Calculated properties

## EuBrCl [Pnma]
r2SCAN+rVV10 results
volume: 26.2 Å³ per atom

## Co2HfMg [Fm-3m]
r2SCAN meta-GGA results
net moment: 0.00 μB per atom

## PdMgTe [F-43m]
HSE06 hybrid DFT results
density of states within about 0.2 eV of the Fermi level: 0.025 states/eV per atom

## Ti2Cr3La3Ba2O15 [Cmmm]
r2SCAN+U results
gap slope with pressure: -9.6 meV/GPa
computed gap slope with log volume: 1.83 eV
computed least direct gap slope with log volume: 1.85 eV
log moment slope with log volume: 0.22
hydrostatic bulk modulus: 191 GPa

## ζ′-SnAu5
DFT (PBEsol) results
shear modulus: 23 GPa
Young's modulus: 66 GPa
lab value: Young's modulus 62 GPa (resonance)

## C10H8CdN6Se2 [P21/c]
r2SCAN+rVV10 results
nearest neighbours (C–H): 1.08 Å
nearest neighbours (C–N): 1.17 Å
nearest neighbours (C–Se): 1.79 Å
nearest neighbours (Cd–N): 2.30 Å

## NiV3B5 [Cmcm]
r2SCAN meta-GGA results
energy above competing phases: 43 meV/atom
states at Fermi level: 0.48 per eV per atom

## GaAgSiSe4 [I-4], H_i center
HSE06 hybrid DFT results
transition level above valence band (+1/-1): 1.54 eV
transition level below conduction band (+1/-1): 1.10 eV

## TaCa4N4 [P-1], calculated at 300 K
r2SCAN meta-GGA results
frequency below which heat is carried (50%): 56 cm-1
frequency below which heat is carried (90%): 162 cm-1

## Pt8Y2B [Amm2]
r2SCAN meta-GGA results
electrons per atom (filled shells, Y 4d): 1.9
band centre from the Fermi level (filled shells, Y 4d): -3.28 eV
electrons per atom (filled shells, Pt 5d): 8.9
band centre from the Fermi level (filled shells, Pt 5d): -3.45 eV
electrons per atom (filled shells, B 2p): 2.5
band centre from the Fermi level (filled shells, B 2p): -4.49 eV

## KCoO2 [P4/nmm]
HISS results
remark: not the ground state
volume: 14.3 Å³ per atom
lab value: volume 14.36 Å³/atom (diffraction)

## Al3BaSi [I4mm]
r2SCAN meta-GGA results
volume: 22.5 Å³ per atom

## ZnTe [F-43m], Zr on Zn's site, in the growth that favours it most
r2SCAN+rVV10 with HSE06 band edges results
remark: further charges may be stable
formation energy with Fermi level at valence band top (charge +2): 0.32 eV
formation energy with Fermi level at valence band top (charge +1): 1.00 eV
formation energy with Fermi level at valence band top (charge 0): 2.32 eV
formation energy with Fermi level at valence band top (charge -1): 4.63 eV
formation energy with Fermi level at valence band top (charge -2): 6.91 eV
formation energy with Fermi level at valence band top (charge -3): 9.50 eV

## As2Ir2O7 [Fd-3m]
MACE-MPA-0 (machine-learned potential) results
shear modulus (Hill average): 75.68 GPa
Young's modulus (Hill average): 198.2 GPa
elastic constant C11: 280.3 GPa
elastic constant C12: 119.8 GPa
elastic constant C44: 72.78 GPa
Poisson's ratio (Hill average): 0.309

## Zn2PtRh [Fm-3m]
r2SCAN meta-GGA results
phonon energy below which half of the resistivity at 77 K lies: 13 meV

## R-3m B6As(10-11) on P-4m2 CdZnTe2(112) [zincblende (110)]
r2SCAN+rVV10 with HSE06 band edges results
valence offset (film less substrate): -0.621 eV
conduction offset (film less substrate): 1.24 eV

## InAgS2 [P3m1]
r2SCAN meta-GGA results
energy of formation: -0.55 eV per atom

## NaCl2F [P4/mmm]
DFT (PBEsol) results
lowest optical phonon at the zone centre (negative if imaginary): 64.61 cm⁻¹
mean electronic relative permittivity: 3.096
long-wavelength refractive index (mean over directions): 1.760
birefringence (extraordinary less ordinary index): 0.717

## TaCsB2O6 [Pmn21]
r2SCAN meta-GGA results
hole mass (along c): 1.7 m_e
hole mass (along a): 2.8 m_e
hole mass (along b): 4.8 m_e

## Ir2CaAs2 [I4/mmm]
r2SCAN meta-GGA results
density: 9.995 g/cm³
mean distance to the nearest neighbour: 2.612 Å
lattice constant a: 4.032 Å
lattice constant c: 11.74 Å
mean distance from the Ca site to its 16 nearest neighbours: 3.398 Å

## EuRbO2 [R-3m]
HSE06 hybrid DFT results
electronic permittivity: 3.47
refractive index: 1.86
birefringence: 0.138
reflectance below the gap: 0.091
electronic polarisability: 7.76 Å³ per formula unit

## AgDyFr2F6 [Fm-3m]
r2SCAN meta-GGA results
volume: 20.1 Å³ per atom

## TlFeO3 [R3c]
r2SCAN+U results
net moment: 0.00 μB per atom

## CsZnF4 [C2/c]
r2SCAN meta-GGA results
hole mass (normal to the bc plane): 2.3 m_e
hole mass (along b): 3.1 m_e
hole mass (along c): 3.3 m_e

## In2AgMg6 [P-62m]
r2SCAN meta-GGA results
volume: 21.6 Å³ per atom

## InAuHf [F-43m]
HSE06 hybrid DFT results
computed band gap: 0.62 eV

## Mg0.6Al0.4O1.2 on GaN
dielectric-dependent PBE0 results
remark: a learned potential made the glass
computed insulator gap: 6.40 eV

## UBa2RbSe5 [Immm]
r2SCAN+rVV10 results
sizes of spin moments (with spin-orbit coupling, U): 1.17 μB

## GaRuFeTa [F-43m]
r2SCAN meta-GGA results
mean electronic permittivity: 31.73

## RhCu5 [C2/m]
r2SCAN meta-GGA results
field gradient Vzz (Rh): -1.88 ×10²¹ V/m²
field gradient's asymmetry (Rh): 0.08

## Ag2BiO3 [Pnna]
r2SCAN meta-GGA results
density: 8.57 g/cm³

## β-RuP4 [P-1]
vdW-DF3-opt2 results
energy of formation: -0.48 eV per atom